Calculations on Li7CuGa2 in Imma, #74 with PBE yield an average volume per atom of 15.8 Å³/atom.

With r2SCAN, we obtain for Ca2GaSi3 in R3m, #160 an average volume per atom of 22.4 Å³/atom.

Calculations on IrCuAl2 in P4/mmm with LDA yield an average volume per atom of 12.8 Å³/atom.

Calculations on 2H-zinc selenide with PBE yield an average volume per atom of 23.7 Å³/atom. As measured, it has a volume of 22.39 Å³/atom (diffraction).

Calculations on B3 aluminum phosphide (+2.4% biaxial strain in the (001) plane) with PBE+D3 yield an average volume per atom of 21.1 Å³/atom.

With vdW-DF-C09, we obtain for SiSn in Pmma, #51 (-1.2% biaxial strain in the (100) plane) an average volume per atom of 26.9 Å³/atom.

Calculations on Cs6Te2ClF in Fm-3m, #225 with r²SCAN+rVV10 yield an average volume per atom of 44.0 Å³/atom.

With r2SCAN, we obtain for MgZnSSe in P3m1 (+3% biaxial strain in the (0001) plane) an average volume per atom of 23.6 Å³/atom.

Calculations on Fe5O8 in C2, #5 with r2SCAN yield an average volume per atom of 10.7 Å³/atom.

Calculations on TaW2Mo in Pmmm, #47 with PET-OMAD-S (machine-learned potential) yield an average volume per atom of 16.0 Å³/atom.

With PBEsol, we obtain for wurtzite MgSe in P63mc (at 4.5 GPa) an average volume per atom of 24.1 Å³/atom.

Calculations on rhombohedral barium titanate (+1% biaxial strain in the (0001) plane) with PBEsol yield an average volume per atom of 13.0 Å³/atom. As measured, unstrained BaTiO3 (R3m) has a volume of 12.84 Å³/atom (diffraction).